Simulation summary

[r2SCAN+rVV10] ZnIn2Te3S (space group P1): Cv (T = 50 K) = 76.3 J/(mol K), Cv (T = 100 K) = 127.4 J/(mol K), Cv (T = 200 K) = 158.9 J/(mol K), Cv (T = 298 K) = 167.3 J/(mol K), Cv (T = 600 K) = 172.9 J/(mol K), Cv (T = 1000 K) = 173.6 J/(mol K)
[r2SCAN+rVV10] As2TeSe6 (space group C2/m): Cv (T = 50 K) = 95.4 J/(mol K), Cv (T = 100 K) = 171.0 J/(mol K), Cv (T = 200 K) = 208.8 J/(mol K), Cv (T = 298 K) = 216.9 J/(mol K), Cv (T = 600 K) = 222.3 J/(mol K), Cv (T = 1000 K) = 224.1 J/(mol K)
[r2SCAN+U] BaMn(PO4)2 (space group C2/m): Cv (T = 50 K) = 32 J/(mol K), Cv (T = 100 K) = 79 J/(mol K), Cv (T = 200 K) = 151 J/(mol K), Cv (T = 298 K) = 196 J/(mol K), Cv (T = 600 K) = 259 J/(mol K), Cv (T = 1000 K) = 283 J/(mol K)
[r²SCAN] Cu2OCl2 (space group Fddd): Cv (T = 50 K) = 30.0 J/(mol K), Cv (T = 100 K) = 62.5 J/(mol K), Cv (T = 200 K) = 95.5 J/(mol K), Cv (T = 298 K) = 109.0 J/(mol K), Cv (T = 600 K) = 120.0 J/(mol K), Cv (T = 1000 K) = 123.0 J/(mol K) [experiment: heat capacity 116.8 J/(mol K) (298 K)]
[r²SCAN] ZrSe (space group Pnma): Cv (T = 50 K) = 11.8 J/(mol K), Cv (T = 100 K) = 31.4 J/(mol K), Cv (T = 200 K) = 44.0 J/(mol K), Cv (T = 298 K) = 47.2 J/(mol K), Cv (T = 600 K) = 49.2 J/(mol K), Cv (T = 1000 K) = 49.6 J/(mol K)
[r²SCAN] phospham (PN2H) (space group P2/c): Cv (T = 50 K) = 3.6 J/(mol K), Cv (T = 100 K) = 13.2 J/(mol K), Cv (T = 200 K) = 32.4 J/(mol K), Cv (T = 298 K) = 47.2 J/(mol K), Cv (T = 600 K) = 72.4 J/(mol K), Cv (T = 1000 K) = 84.8 J/(mol K)
[r²SCAN] tetragonal MnFeAs: Cv (T = 50 K) = 17.7 J/(mol K), Cv (T = 100 K) = 45.9 J/(mol K), Cv (T = 200 K) = 65.1 J/(mol K), Cv (T = 298 K) = 70.2 J/(mol K), Cv (T = 600 K) = 73.5 J/(mol K), Cv (T = 1000 K) = 74.4 J/(mol K)
[r2SCAN+U] V(SeO3)2 (space group P2_1/c): Cv (T = 50 K) = 30.6 J/(mol K), Cv (T = 100 K) = 71.1 J/(mol K), Cv (T = 200 K) = 129.6 J/(mol K), Cv (T = 298 K) = 164.7 J/(mol K), Cv (T = 600 K) = 205.2 J/(mol K), Cv (T = 1000 K) = 216.9 J/(mol K)
[r²SCAN] hexagonal gadolinium indate (GdInO3): Cv (T = 50 K) = 18.5 J/(mol K), Cv (T = 100 K) = 46.0 J/(mol K), Cv (T = 200 K) = 83.5 J/(mol K), Cv (T = 298 K) = 101.5 J/(mol K), Cv (T = 600 K) = 118.0 J/(mol K), Cv (T = 1000 K) = 122.0 J/(mol K)
[r²SCAN] FeRh2Se4 (space group C2/m): Cv (T = 50 K) = 48.3 J/(mol K), Cv (T = 100 K) = 113.4 J/(mol K), Cv (T = 200 K) = 154.7 J/(mol K), Cv (T = 298 K) = 165.2 J/(mol K), Cv (T = 600 K) = 172.2 J/(mol K), Cv (T = 1000 K) = 173.6 J/(mol K)
[r2SCAN+rVV10] C4H6CaN6O8P2 (space group P2_1/c): Cv (T = 50 K) = 70 J/(mol K), Cv (T = 100 K) = 138 J/(mol K), Cv (T = 200 K) = 238 J/(mol K), Cv (T = 298 K) = 319 J/(mol K), Cv (T = 600 K) = 475 J/(mol K), Cv (T = 1000 K) = 564 J/(mol K)
[r²SCAN] potassium zirconium phosphate (KZr2(PO4)3) (space group R-3c): Cv (T = 50 K) = 61 J/(mol K), Cv (T = 100 K) = 139 J/(mol K), Cv (T = 200 K) = 239 J/(mol K), Cv (T = 298 K) = 301 J/(mol K), Cv (T = 600 K) = 389 J/(mol K), Cv (T = 1000 K) = 425 J/(mol K)